When hexagonal PrCrGe3 (P6_3/mmc) is calculated with r²SCAN, the atomic volume is 19.5 Å³/atom. Experimentally, it has a volume of 18.63 Å³/atom (295 K, diffraction).

When LaPdCuAu (R3m) is calculated with r²SCAN, the atomic volume is 20.8 Å³/atom.

We ran r2SCAN+rVV10 on In2SbSe5 (C2/m) (no spin) and found that its atomic volume is 26.2 Å³/atom.

We ran PET-OMAD-S (machine-learned potential) on Mo2CoB2 (Immm) (+1% biaxial strain in the (001) plane) and found that its atomic volume is 10.1 Å³/atom.

We ran r²SCAN on Gd3Ta12SbO36 (Cm) and found that its atomic volume is 12.7 Å³/atom.

We ran r²SCAN on tetragonal KCa2Au4 (I4/mmm) and found that its atomic volume is 24.7 Å³/atom.

When monoclinic SrCa2BiN3 (C2/m) is calculated with r²SCAN, the atomic volume is 21.8 Å³/atom.

When cubic ZrNiSi (F-43m) is calculated with r2SCANh, the atomic volume is 16.1 Å³/atom.

We ran rev-vdW-DF2 on orthorhombic Li2B (Cmcm) and found that its atomic volume is 13.8 Å³/atom.

When rhombohedral CoRuF6 (R-3) is calculated with r2SCAN+U, the atomic volume is 12.5 Å³/atom.

We ran rigid-ion Morse (force field) on CaNi2Sn2O7 (I4/mmm) (remark: not the ground state) and found that its atomic volume is 11.8 Å³/atom.

We ran PET-OMAD-S (machine-learned potential) on La3Al (Pm-3m) and found that its atomic volume is 29.2 Å³/atom.

When tetragonal BaMoO4 (I4_1/a) (at 16 GPa) is calculated with PBEsol, the atomic volume is 13.7 Å³/atom.

We ran r²SCAN on hexagonal RaGa2O4 (P6_3) and found that its atomic volume is 16.4 Å³/atom.

We ran HSE06 on monoclinic Sr6Te2S3Se (C2) and found that its atomic volume is 31.4 Å³/atom.

We ran r2SCAN+rVV10 on orthorhombic In3Te3I (Pnma) and found that its atomic volume is 36.4 Å³/atom. Experiment gives it a volume of 35.72 Å³/atom (diffraction).

When triclinic KSnS3 (P-1) is calculated with LDA, the atomic volume is 25.0 Å³/atom.

When monoclinic Rb2Ce2CdSe6 (C2/m) is calculated with r2SCAN+rVV10, the atomic volume is 32.9 Å³/atom.

We ran GFN1-xTB (tight binding) on rhombohedral In6NP4As (R3) and found that its atomic volume is 24.9 Å³/atom.

When Mg2Cu3Sb (R-3m) is calculated with r2SCAN-L, the atomic volume is 16.4 Å³/atom.

When triclinic C14H22I2N2O4PtS2 (P-1) is calculated with r2SCAN+rVV10, the atomic volume is 11.3 Å³/atom. In experiments on C14H22I2N2O4PtS2 (P-1), the volume is 11.92 Å³/atom (293 K, diffraction).

When cubic ordered YSe0.75S0.25 (Pm-3m) is calculated with PBEsol, the atomic volume is 22.4 Å³/atom.

When tetragonal Rb2SeCl4IBr (I4mm) is calculated with PBEsol, the atomic volume is 30.7 Å³/atom.

We ran r2SCAN+rVV10 on orthorhombic DyYS2Br2 (Pmm2) and found that its atomic volume is 29.0 Å³/atom.

When tetragonal Pb3CdSe4 (P4/mmm) (-2% isotropic strain within the (100) plane) is calculated with r²SCAN, the atomic volume is 27.4 Å³/atom.

When trigonal ordered Hf0.5Zr0.5NiAuAl (P3m1) is calculated with SCAN, the atomic volume is 15.9 Å³/atom.

When trigonal BaTiO3 (P-3m1) is calculated with r²SCAN, the atomic volume is 13.3 Å³/atom. When BaTiO3 (R3m) is measured, the volume is 12.84 Å³/atom (diffraction).

When hexagonal YCo3B2 (P6/mmm) (at 10 GPa) is calculated with PET-OMat-S (machine-learned potential), the atomic volume is 10.4 Å³/atom. Measurements on YCo3B2 (P6/mmm) at ambient pressure find a volume of 11.01 Å³/atom (diffraction).

When hexagonal Ni2Ge (P6_3/mmc) is calculated with MS-PBEl, the atomic volume is 11.5 Å³/atom.

We ran PBEsol on tetragonal ordered Cd0.5Zn0.5S (P-4m2) (+1.6% isotropic strain within the (110) plane) and found that its atomic volume is 22.1 Å³/atom.

We ran r2SCAN+SOC on Sr4CaTe5 (I4/mmm) and found that its atomic volume is 36.7 Å³/atom.

When rhombohedral YCu2Au4Al (R-3m) is calculated with r²SCAN, the atomic volume is 17.4 Å³/atom.